DFT results

In experiments on MnTe2 (Pa-3), the ordered moment is 4.28 μB (for Mn, 4 K, neutron diffraction). MnTe<sub>2</sub> [P-3m1, no. 164] was studied in r2SCAN, where its largest atomic magnetic moment equals 3.69 μB, its saturation magnetization equals 0.44 T, its magnitude of the spin polarisation P at the Fermi energy equals 69 % and its energetic preference for ferromagnetism over the lowest-lying alternative ordering equals 56.2 meV per magnetic atom.
PrFe<sub>4</sub>B<sub>4</sub> [P4<sub>2</sub>/n, no. 86] was studied in r2SCAN, where its K<sub>0</sub> equals 156 GPa.
Within PET-OMAD-S (machine-learned potential), CaCu6Ga2 [P4/mmm] is found to have a C44 of 58.02 GPa, a Hill-averaged Poisson ratio of 0.343, a longitudinal wave speed c<sub>L</sub> in a polycrystal of 4.341 km/s, a transverse sound velocity v<sub>t</sub> of the polycrystalline aggregate of 2.123 km/s and a Debye temperature derived from elastic moduli of 290.6 K.
The (001) surface of Li7Nb8O24 [P1] (ending in O over O, O and 2 Nb and, on the other side, ending in LiO over O) was studied in r2SCAN, where its averaged surface energy E<sub>surf</sub> equals 1.03 J/m², its energy of occupied surface states above the valence band maximum equals 0.38 eV and its mean tensile surface stress τ (in-plane average) equals 0.6 N/m.
Within r2SCAN, Ca2CuWO6 [P21/c] is found to have an atomization energy per atom with SOC of 5.77 eV per atom.
Sn2H2Cl4 [P21/c] (at 2 GPa) was studied in r2SCAN+rVV10, where its directional harmonic mean hole mass ⟨1/m<sub>h</sub>*⟩⁻¹ equals 1.454 m_0.
Gd<sub>3</sub>Co<sub>11</sub>B<sub>4</sub> [P6/mmm, no. 191] was studied in r2SCAN, where its computed band gap E<sub>g</sub> equals 0.00 eV.
marcasite-type OsTe<sub>2</sub> was studied in r2SCAN with spin–orbit coupling, where its electronic band gap at the r2SCAN+SOC level equals 0.72 eV.